Computed values

compound	space group	observed	theory	result
CuInZrTe3	#63	-	r2SCAN+rVV10	G-modulus 20.0 GPa; Young's modulus of elasticity 50.7 GPa; Poisson ratio (ν) 0.27; crystal density 6.70 g/cm³; bulk modulus 35.4 GPa; universal anisotropic index 2.9
Ti3Ta2N4	P-3m1	-	r2SCAN meta-GGA	G-modulus 153.1 GPa; Young's modulus of elasticity 392 GPa
LaZrNi2P2	#164	-	r2SCAN meta-GGA	G-modulus 74.0 GPa; Young's modulus of elasticity 190 GPa; Poisson ratio (ν) 0.28; crystal density 6.71 g/cm³; bulk modulus 142 GPa; universal anisotropic index 0.09
V3S4	#12	-	r2SCAN meta-GGA	G-modulus 64 GPa; Young's modulus of elasticity 154 GPa
SrAg6Ga2	#123	-	r2SCAN meta-GGA	G-modulus 19.0 GPa; Young's modulus of elasticity 52.5 GPa; Poisson ratio (ν) 0.38; crystal density 8.16 g/cm³; bulk modulus 69.6 GPa; universal anisotropic index 8.6
SiTe2	#14	SiTe2 (phase not stated): density = 4.39 g/cm³	r2SCAN+rVV10	G-modulus 7.5 GPa; Young's modulus of elasticity 19.2 GPa; Poisson ratio (ν) 0.27; crystal density 4.62 g/cm³; bulk modulus 13.9 GPa; universal anisotropic index 5.5
TiRhAu4	Cm	-	r2SCAN meta-GGA	G-modulus 39.9 GPa; Young's modulus of elasticity 110 GPa; Poisson ratio (ν) 0.37; crystal density 15.5 g/cm³; bulk modulus 145 GPa; universal anisotropic index 1.1
Ca8RhZn2	C2/m	-	r2SCAN meta-GGA	G-modulus 9.8 GPa; Young's modulus of elasticity 26.1 GPa; Poisson ratio (ν) 0.33; crystal density 2.75 g/cm³; bulk modulus 25.6 GPa; universal anisotropic index 0.71
B19 MoRh	-	-	r2SCAN meta-GGA	G-modulus 140 GPa; Young's modulus of elasticity 360 GPa
TlMgF3 fluoroperovskite	-	-	r2SCAN meta-GGA	G-modulus 42.3 GPa; Young's modulus of elasticity 108 GPa; Poisson ratio (ν) 0.28; crystal density 6.98 g/cm³; bulk modulus 80.4 GPa; universal anisotropic index 0.10
ZnGa2GeP4	#121	-	r2SCAN meta-GGA	G-modulus 57 GPa; Young's modulus of elasticity 140 GPa
La2AgSi3	Fmmm	-	r2SCAN meta-GGA	G-modulus 59.0 GPa; Young's modulus of elasticity 145 GPa; Poisson ratio (ν) 0.23; crystal density 5.75 g/cm³; bulk modulus 86.9 GPa; universal anisotropic index 0.17
Sr2Ni3	#64	-	r2SCAN meta-GGA	G-modulus 26.4 GPa; Young's modulus of elasticity 69.1 GPa; Poisson ratio (ν) 0.31; crystal density 5.82 g/cm³; bulk modulus 59.5 GPa; universal anisotropic index 0.33
Rh3Cu2Al5	#166	-	r2SCAN meta-GGA	G-modulus 60 GPa; Young's modulus of elasticity 161 GPa
Y3CrAl3Sn2	P-62m	-	r2SCAN meta-GGA	G-modulus 54.7 GPa; Young's modulus of elasticity 132 GPa; Poisson ratio (ν) 0.21; crystal density 5.28 g/cm³; bulk modulus 75.9 GPa; universal anisotropic index 0.20
NaAuIn2	#63	-	r2SCAN meta-GGA	G-modulus 22.8 GPa; Young's modulus of elasticity 59.6 GPa; Poisson ratio (ν) 0.31; crystal density 8.07 g/cm³; bulk modulus 51.9 GPa; universal anisotropic index 0.36
alpha-LiFeO2-type LiInO2	-	-	r2SCAN meta-GGA	G-modulus 61 GPa; Young's modulus of elasticity 155 GPa
PtSi2	#58	-	r2SCAN meta-GGA	G-modulus 79.6 GPa; Young's modulus of elasticity 205 GPa; Poisson ratio (ν) 0.29; crystal density 8.70 g/cm³; bulk modulus 154 GPa; universal anisotropic index 1.2
C2H4Ba2F2O6S2	#14	-	r2SCAN+rVV10	G-modulus 18.2 GPa; Young's modulus of elasticity 48.0 GPa; Poisson ratio (ν) 0.32; crystal density 3.60 g/cm³; bulk modulus 42.9 GPa; universal anisotropic index 0.61
Ag2Sn2Te3	#14	-	r2SCAN+rVV10	G-modulus 10.5 GPa; Young's modulus of elasticity 28.6 GPa; Poisson ratio (ν) 0.37; crystal density 6.85 g/cm³; bulk modulus 32.3 GPa; universal anisotropic index 3.1
ZrCrNi4	#216	-	r2SCAN meta-GGA	G-modulus 92.7 GPa; Young's modulus of elasticity 238 GPa; Poisson ratio (ν) 0.28; crystal density 8.15 g/cm³; bulk modulus 181 GPa; universal anisotropic index 0.07
Ca2ZnRhO6	#12	-	r2SCAN meta-GGA	G-modulus 48.8 GPa; Young's modulus of elasticity 132 GPa; Poisson ratio (ν) 0.35; crystal density 4.98 g/cm³; bulk modulus 146 GPa; universal anisotropic index 0.63
Zr30In5BBi18	#162	-	r2SCAN meta-GGA	G-modulus 57 GPa; Young's modulus of elasticity 144 GPa
MgMnSn4	#140	-	r2SCAN meta-GGA	G-modulus 26.9 GPa; Young's modulus of elasticity 68.7 GPa; Poisson ratio (ν) 0.28; crystal density 6.63 g/cm³; bulk modulus 51.3 GPa; universal anisotropic index 0.19
SrLa3Ni8	R3m	-	r2SCAN meta-GGA	G-modulus 27.5 GPa; Young's modulus of elasticity 75.8 GPa; Poisson ratio (ν) 0.38; crystal density 8.27 g/cm³; bulk modulus 103 GPa; universal anisotropic index 0.05
Sr2Ni2In3	#12	-	r2SCAN meta-GGA	G-modulus 28.3 GPa; Young's modulus of elasticity 72.5 GPa; Poisson ratio (ν) 0.28; crystal density 6.39 g/cm³; bulk modulus 53.9 GPa; universal anisotropic index 0.64
β-LiPb	#221	-	r2SCAN meta-GGA	G-modulus 10.8 GPa; Young's modulus of elasticity 29.4 GPa; Poisson ratio (ν) 0.36; crystal density 8.01 g/cm³; bulk modulus 35.5 GPa; universal anisotropic index 1.0
Pr2MnTiO6	P21/c	-	r2SCAN+U	G-modulus 73 GPa; Young's modulus of elasticity 192 GPa
cubic HfO2	-	HfO2 (P21/c): shear modulus = 109.2 GPa (powder, sonic resonance at room temperature); HfO2 (monoclinic, P21/c): Young's modulus = 240 GPa (298 K)	r2SCAN meta-GGA	G-modulus 123 GPa; Young's modulus of elasticity 321 GPa
K2C2O4·H2O	C2/c	-	r2SCAN meta-GGA	G-modulus 11.4 GPa; Young's modulus of elasticity 29.9 GPa; Poisson ratio (ν) 0.31; crystal density 2.20 g/cm³; bulk modulus 25.4 GPa; universal anisotropic index 1.4
Mg2Cu3Ge	P63/mmc	-	r2SCAN meta-GGA	G-modulus 63 GPa; Young's modulus of elasticity 158 GPa
Ca2ZrTiO6	#14	-	r2SCAN meta-GGA	G-modulus 100 GPa; Young's modulus of elasticity 253 GPa; Poisson ratio (ν) 0.26; crystal density 4.36 g/cm³; bulk modulus 176 GPa; universal anisotropic index 0.07